Simulation summary

crystal  space group  system  functional  result  observed
InCsSBr2  Pnma, orthorhombic  -  r²SCAN+rVV10  density 4.36 g/cm^3; formation energy with respect to competing phases 34 meV/atom; atomization energy per atom 3.25 eV/atom  -
WMgSrBaO6  F-43m, cubic  -  r2SCAN  density 6.82 g/cm^3; formation energy with respect to competing phases 11 meV/atom; atomization energy per atom 6.06 eV/atom  -
Tl2Mn2ThSe5 (thallium manganese thorium selenide)  C2/m, monoclinic  -  HSE06  calculated direct gap E_g^dir 2.18 eV  -
NaCd4As3  R-3m  -  r2SCAN  V/N 24.6 Å³ per atom  volume = 24.12 Å³/atom (200 K, diffraction)
Co3Mn3SiP2  P-6, hexagonal  -  PBE  density 6.91 g/cm^3; formation energy with respect to competing phases 30 meV/atom; atomization energy per atom 4.79 eV/atom; total DOS at the Fermi energy 0.70 per eV per atom  -
orthorhombic palladium disulfide  Pbca, orthorhombic  -  r2SCAN  net spin moment 0.00 μB per atom  -
La2Lu4O9  C2/m  -  PBE  density 8.64 g/cm^3; atomization energy per atom 6.93 eV/atom  -
osmium diantimonide  Pnnm, orthorhombic  temperature: 300, grain: 50  Boltzmann equation in r²SCAN  κ_l,avg (300 K, phonon BTE, r2SCAN) 25.48 W m-1 K-1; r2SCAN lattice thermal conductivity at 300 K for a grain size of 50 nm 10.5 W m-1 K-1  -
Zn2SeTe  P-4m2, tetragonal  +2% uniaxial strain along [001]  PBEsol  a-axis lattice constant 4.117 angstrom; lattice constant c 5.959 angstrom; density 5.546 g/cm^3; mean nearest-neighbour distance 2.511 angstrom; minimum distance from Se to its nearest neighbors 2.480 angstrom; first-shell Se bond distance (max.) 2.480 angstrom  -
barium antimonate  P-31m, trigonal  on the lattice of SrSb2O6  PBE0@PBE  calculated min. direct gap 5.612 eV  -
GaAl5N6 (gallium aluminum nitride)  P3m1, trigonal  -  GW (G0W0@PBE)  calculated min. direct gap 4.985 eV  -
SrCaSi (strontium calcium silicide)  F-43m, cubic  -  HSE06  calculated E_g 0.90 eV  -
cesium hexafluoroantimonate  R-3, rhombohedral  gap: HSE06, wavelength: 589, thickness: 500  r²SCAN with independent particles and HSE06's gap, at 589 nm  refractive index at 589 nm (for photon energies below the direct gap) 1.45; double refraction at 589 nm (if that is longer than the direct-gap wavelength) 0.008  -
SnGeSe4  I-4, tetragonal  -  LDA  formation energy per atom -0.22 eV/atom  -
intermetallic TiGa2  P6/mmm, hexagonal  -  PBEsol  density 6.793 g/cm^3; mean nearest-neighbour distance 2.600 angstrom; a-axis lattice constant 4.277 angstrom; lattice constant c 2.890 angstrom; mean Ga-site bond distance (CN = 3) 2.470 angstrom  -
zinc-blende cadmium selenide  F-43m, cubic  -  PBE  total energy per atom referenced to the wurtzite (B4) structure -1.47 meV/atom  -
SrPrCrO4 (strontium praseodymium chromium oxide)  I4mm, tetragonal  -  PBEsol, harmonic  PBEsol highest phonon frequency ω_max 777 cm-1; PBEsol frequency of the most unstable phonon mode (negative, or 0 if no mode is unstable) 0 cm-1; minimum PBEsol ω_opt at Γ (< 0 if imaginary) 109 cm-1  -
InBPSb  R3m  -  vdW-DF-C09  formation energy per atom 0.13 eV/atom  -
cadmium telluride  -  +2.4% uniaxial strain along [110], other dimensions held  Stillinger-Weber (force field)  E_strain 3.004 meV/atom; uniaxial tensile stress (negative in compression) 1.150 GPa  -
Ba2ScIrO6 (barium scandium iridium oxide)  Fm-3m, cubic  -  r2SCAN  energy required to liberate one O2 molecule 4.26 eV per molecule; first-step weight loss due to O2 release 4.4 %  -
intermetallic NbCo4Pt3  P-4m2, tetragonal  -  r2SCAN  formation energy per atom -0.26 eV/atom  -
Mn2K2OSe2  I4/mmm, tetragonal  -  r²SCAN+rVV10  maximum magnetic moment on an individual atom 4.04 μB; net magnetization 0.00 T; energy of the lowest non-ferromagnetic order relative to the ferromagnetic state -103 meV per magnetic atom  -
body-centered cubic rubidium  -  +0.8% biaxial strain in the (111) plane  PBEsol  ab-plane electron-phonon resistivity at 300 K 14.89 μΩ cm; e-ph resistivity at 300 K (I ∥ c) 14.31 μΩ cm; dimensionless electron–phonon coupling λ_el-ph 0.175; electronic mean free path ℓ at 300 K 17.92 nm  unstrained Rb (bcc, Im-3m): resistivity = 12.5 μΩ cm (293 K), resistivity = 13.1 μΩ cm (298 K)
thallium antimony sulfide  Pm, monoclinic  -  r²SCAN, averaged at 300 K  average hole effective mass 0.49 m_0  -